In2CrCl4 (space group I4/mmm)
functional: HSE06
maximum absolute local magnetic moment on Cr (atomic-sphere integration): 3.47 μ_B

cesium dysprosium manganese bromide CsDyMnBr6 (space group P312, trigonal)
functional: HSE06
remark: 4f moments left out
maximum absolute local magnetic moment on Mn (atomic-sphere integration): 4.57 μ_B

iron indium chromium fluoride FeInCrF6 (space group C2, monoclinic)
functional: HSE06
maximum absolute local magnetic moment on Fe (atomic-sphere integration): 3.51 μ_B
maximum absolute local magnetic moment on Cr (atomic-sphere integration): 2.44 μ_B

barium yttrium hafnium oxide Ba3YHf2O9 (space group P-3m1, trigonal)
functional: HSE06
maximum absolute local magnetic moment on O (atomic-sphere integration): 0.14 μ_B

calcium aluminum rhodium oxide Ca2AlRhO6 (space group P21/c, monoclinic)
functional: HSE06
maximum absolute local magnetic moment on Rh (atomic-sphere integration): 0.96 μ_B
maximum absolute local magnetic moment on O (atomic-sphere integration): 0.14 μ_B

ordered K0.5Li0.5FeBr4 (space group P-3, trigonal)
functional: HSE06
maximum absolute local magnetic moment on Fe (atomic-sphere integration): 3.92 μ_B
maximum absolute local magnetic moment on Br (atomic-sphere integration): 0.15 μ_B

rubidium nickel ruthenium bromide RbNiRuBr6 (space group P312, trigonal)
functional: HSE06
maximum absolute local magnetic moment on Ni (atomic-sphere integration): 1.65 μ_B
maximum absolute local magnetic moment on Ru (atomic-sphere integration): 0.79 μ_B

rubidium potassium cerium fluoride RbK2CeF8 (space group I-4m2, tetragonal)
functional: HSE06
maximum absolute local magnetic moment on F (atomic-sphere integration): 0.14 μ_B

Li4CrNbW2O12 (space group P1, triclinic)
functional: HSE06
maximum absolute local magnetic moment on Cr (atomic-sphere integration): 2.42 μ_B

potassium barium chromium chloride KBaCrCl6 (space group P-31c, trigonal)
functional: HSE06
maximum absolute local magnetic moment on Cr (atomic-sphere integration): 2.77 μ_B

sodium uranium chloride Na5U2Cl12 (space group P-1, triclinic)
functional: HSE06
maximum absolute local magnetic moment on U (atomic-sphere integration): 2.29 μ_B

yttrium gold oxide YAu2O4 (space group C2/c, monoclinic)
functional: HSE06
maximum absolute local magnetic moment on Au (atomic-sphere integration): 0.49 μ_B
maximum absolute local magnetic moment on O (atomic-sphere integration): 0.13 μ_B

potassium silver molybdenum bromide KAgMoBr6 (space group C2/c, monoclinic)
functional: HSE06
maximum absolute local magnetic moment on Mo (atomic-sphere integration): 2.12 μ_B
maximum absolute local magnetic moment on Ag (atomic-sphere integration): 0.29 μ_B
maximum absolute local magnetic moment on Br (atomic-sphere integration): 0.12 μ_B

manganese vanadium oxide MnV3O8 (space group C2, monoclinic)
functional: HSE06
maximum absolute local magnetic moment on Mn (atomic-sphere integration): 3.99 μ_B
maximum absolute local magnetic moment on V (atomic-sphere integration): 0.67 μ_B

gold vanadium iodide AuVI6 (space group C2/m, monoclinic)
functional: HSE06
maximum absolute local magnetic moment on V (atomic-sphere integration): 1.98 μ_B

CaV2(PO4)2 (space group C2/c)
functional: HSE06
maximum absolute local magnetic moment on V (atomic-sphere integration): 2.25 μ_B

sodium lithium manganese oxide NaLiMnO3 (space group C2/m, monoclinic)
functional: HSE06
maximum absolute local magnetic moment on Mn (atomic-sphere integration): 2.67 μ_B

sodium lead molybdenum fluoride NaPb2MoF8 (space group P2/m, monoclinic)
functional: HSE06
maximum absolute local magnetic moment on Mo (atomic-sphere integration): 1.75 μ_B

Fe2(CO3)3 (space group R3, rhombohedral)
functional: HSE06
maximum absolute local magnetic moment on Fe (atomic-sphere integration): 4.06 μ_B

Zn2CoTeO6 (space group C2/c, monoclinic)
functional: HSE06
maximum absolute local magnetic moment on Co (atomic-sphere integration): 2.61 μ_B

thallium copper scandium chloride TlCuScCl6 (space group C2, monoclinic)
functional: HSE06
maximum absolute local magnetic moment on Cu (atomic-sphere integration): 0.66 μ_B

CsV2P5O16 (space group Pc)
functional: HSE06
maximum absolute local magnetic moment on V (atomic-sphere integration): 1.54 μ_B

BCAO (space group P-1, triclinic)
functional: HSE06
maximum absolute local magnetic moment on Co (atomic-sphere integration): 2.59 μ_B
measured: BaCo2(AsO4)2 (R-3): ordered moment = 2.5 μB (single crystal, for Co, 1.8 K, VSM)

barium strontium iron oxide Ba2SrFe2O6 (space group I4/mmm, tetragonal)
functional: HSE06
maximum absolute local magnetic moment on Fe (atomic-sphere integration): 3.80 μ_B
maximum absolute local magnetic moment on O (atomic-sphere integration): 0.20 μ_B

ScVO2Cl2 (space group Pmm2, orthorhombic)
functional: HSE06
maximum absolute local magnetic moment on V (atomic-sphere integration): 1.56 μ_B

rubidium lithium niobium chloride RbLiNbCl6 (space group P-31c, trigonal)
functional: HSE06
maximum absolute local magnetic moment on Nb (atomic-sphere integration): 0.65 μ_B

francium tungsten hydride Fr3WH7 (space group Fmm2, orthorhombic)
functional: HSE06
maximum absolute local magnetic moment on W (atomic-sphere integration): 0.59 μ_B

barium yttrium vanadium oxide Ba2YV3O8 (space group Pmmm, orthorhombic)
functional: HSE06
maximum absolute local magnetic moment on V (atomic-sphere integration): 1.44 μ_B

thallium barium osmium oxide TlBa2OsO6 (space group C2/m, monoclinic)
functional: HSE06
maximum absolute local magnetic moment on Os (atomic-sphere integration): 0.43 μ_B

Sr4Ca4Mn7TiO24 (space group Cm, monoclinic)
functional: HSE06
maximum absolute local magnetic moment on Mn (atomic-sphere integration): 2.56 μ_B

cesium titanium bromide CsTiBr3 (space group C2/m, monoclinic)
functional: HSE06
maximum absolute local magnetic moment on Ti (atomic-sphere integration): 1.66 μ_B

Na2MnP5O15 (space group P21/m, monoclinic)
functional: HSE06
maximum absolute local magnetic moment on Mn (atomic-sphere integration): 3.36 μ_B